Simulation summary

Task: estimate the r2SCAN result for Sc3N2 [P-3m1] (+1% biaxial strain in the (0001) plane) (remark: without LO-TO splitting).
Answer: top optical phonon 530 cm-1

Task: estimate the r²SCAN with HSE06 band edges result for nitrogen on the phosphorus site in Cu4SiP8 [I41/a] (site 16f at 0.09 0.14 0.37, in the growth that favours it most).
Answer: formation energy with Fermi level at valence band top (charge 0) 2.44 eV and formation energy with Fermi level at valence band top (charge -2) 6.42 eV

Q: What does r2SCAN give for Ca2Ni4As3P [P-4m2]?
A: The resistivity times mean free path along worst axis is 21.2 ×10⁻¹⁶ Ω m².

Task: estimate the GW (G0W0 from r²SCAN) result for In4Sn3O12 [P1].
Answer: calculated band gap 3.03 eV
When In4Sn3O12 (phase not stated) is measured, the optical gap is 3.5 eV (film, 1e+21 carriers per cm³, 298 K, rough value, sputtered at room temperature, degenerate n-type, optical transmission).

Q: What does r²SCAN+rVV10 give for SbSe6IF6 [P2/c]?
A: The field gradient Vzz (Sb) is 1.40 ×10²¹ V/m², the field gradient's asymmetry (Sb) is 0.93, the quadrupole coupling size (Sb) is 18.4 MHz, the highest NQR line (Sb) is 4.91 MHz, the field gradient Vzz (I) is 141 ×10²¹ V/m² and the field gradient's asymmetry (I) is 0.04.

Task: estimate the r2SCAN result for Pa(SeO3)2F [C2/c] (remark: has imaginary modes; without LO-TO splitting).
Answer: top optical phonon 902 cm-1

Task: estimate the r2SCAN result for HfMo2 [P63/mmc].
Answer: mean Bader charge (Hf) 1.41 e and mean Bader charge (Mo) -0.70 e

Task: estimate the r2SCAN result for ZnBeSe2 [P3m1] (at 600 K).
Answer: lattice thermal conductivity (a) 11 W/(m K), lattice thermal conductivity (b) 11 W/(m K) and lattice thermal conductivity (c) 8.1 W/(m K)

Q: What does HSE06 give for Cs2InCrI6 [Fm-3m] (remark: not the ground state)?
A: The volume is 44.2 Å³/atom.

Task: estimate the LDA result for Sr2RhAg [P4/mmm].
Answer: energy of formation -0.17 eV/atom

Q: What does HSE06 give for RaSi4O9 [P-6c2]?
A: The calculated band gap is 6.06 eV.

Q: What does r²SCAN+rVV10 give for CdBiSb [P1]?
A: The mean Bader charge (Cd) is 0.17 e, the mean Bader charge (Bi) is 0.02 e and the mean Bader charge (Sb) is -0.18 e.

Q: What does r2SCAN give for Ba5MgIn2 [I4/mcm]?
A: The quadrupole coupling size (In) is 188 MHz and the highest NQR line (In) is 30.4 MHz.

Task: estimate the MACE-MPA-0 (machine-learned potential) result for Rb2Pt3S4 [Fmmm] (remark: doubtful: it relaxed to a cell whose proportions differ from the given one's by over 8%).
Answer: volume 26.8 Å³/atom
In the lab, it shows a volume of 25.59 Å³/atom (diffraction).

Q: What does r2SCAN give for YbCu2 [P63/mmc]?
A: The interband ε2 (0.5 eV) is 130, the interband ε2 (0.75 eV) is 85, the interband ε2 (1 eV) is 50, the interband ε2 (1.25 eV) is 31, the interband ε2 (1.5 eV) is 22 and the interband ε2 (2 eV) is 13.

Task: estimate the r²SCAN+rVV10 result for WSe2 [P63mc].
Answer: gap slope with pressure -95.7 meV/GPa, calculated gap slope with log volume 3.39 eV, calculated least direct gap slope with log volume -0.58 eV and hydrostatic bulk modulus 35.4 GPa
In the lab, WSe2 (P63/mmc) shows a bulk modulus of 72 GPa.

Q: What does r2SCAN give for CaAg3Al2 [P6/mmm]?
A: The electrons per atom (filled shells, Ag 4d) is 9.8, the band centre from the Fermi level (filled shells, Ag 4d) is -5.48 eV, the electrons per atom (filled shells, Al 3p) is 2.7 and the band centre from the Fermi level (filled shells, Al 3p) is -3.02 eV.

Q: What does r2SCAN give for Rh4Bi4Se3S [R3] (+1.6% uniaxial strain along [11-20])?
A: The lattice constant c is 10.92 Å, the density is 9.985 g/cm³, the mean distance to the nearest neighbour is 2.582 Å, the shortest distance from Se to its first shell of neighbours is 2.546 Å, the longest distance from Se to its first shell of neighbours is 2.755 Å and the mean transverse strain is -0.422 %.

Q: What does r2SCAN give for Y4GaCBi [Cmcm]?
A: The states at the Fermi level is 0.12 per eV per atom.

Q: What does r2SCAN give for NiPt3Ag2 [P-3m1]?
A: The states at the Fermi level per eV per atom of its element (Ni 3d) is 0.76, the states at the Fermi level per eV per atom of its element (Pt 5d) is 0.62 and the states at the Fermi level per eV per atom of its element (Ag 4d) is 0.053.

Q: What does LAK give for C18H12CuS12 [P-1]?
A: The density of states within about 0.4 eV of the Fermi level is 0.135 states/eV per atom.

Task: estimate the r2SCAN result for CaAg2SiS4 [I222].
Answer: largest Pockels coefficient 2.36 pm/V, largest n3r 33.2 pm/V and largest n3r over the permittivity along the field 1.98 pm/V

Task: estimate the MACE-MPA-0 (machine-learned potential) result for HfTi3C2N2 [Pmmm] (+0.5% biaxial strain in the (001) plane).
Answer: energy relative to the unstrained cell 0.976 meV/atom and mean in-plane stress, positive in tension 2.959 GPa

Q: What does r2SCAN give for TiNbAu6 [C2/m]?
A: The sizes of spin moments (with spin-orbit coupling, Ti) is 0.54 μB and the sizes of spin moments (with spin-orbit coupling, Nb) is 0.32 μB.